First-principles data

crystal & symmetry & case & theory & result & experiment \\
\hline
Ag$_{6}$In & No. 148 & - & r2SCAN meta-GGA & formation energy per atom 0.01 eV atom⁻¹ & - \\
Co$_{2}$Se & No. 63 & - & r2SCAN + SOC & Se orbital moment for magnetization along the b axis 0.006 μ_B & - \\
C$_{20}$H$_{14}$N$_{2}$O$_{8}$ & No. 2 & P = 4 GPa & r2SCAN+D3(BJ) & lattice constant a 3.377 Å; cell length b 9.773 Å; c-axis length 11.50 Å; density 1.906 g/cc; mean nearest-neighbour (NN) spacing 1.139 Å; maximum distance from O to its first-shell neighbors 1.247 Å & C20H14N2O8 (P-1): a = 10.261, b = 12.294, c = 3.775 Å (single crystal, 296 K, single-crystal diffraction, on the paper's own axes) \\
Zr$_{3}$Zn$_{4}$In$_{2}$ & No. 12 & - & r2SCAN meta-GGA & elastic constant C$_{11}$ 206 GPa; elastic constant C$_{12}$ 68.3 GPa; elastic constant C$_{13}$ 47.0 GPa; elastic constant C$_{22}$ 208 GPa; elastic constant C$_{23}$ 63.6 GPa; elastic constant C$_{33}$ 204 GPa & - \\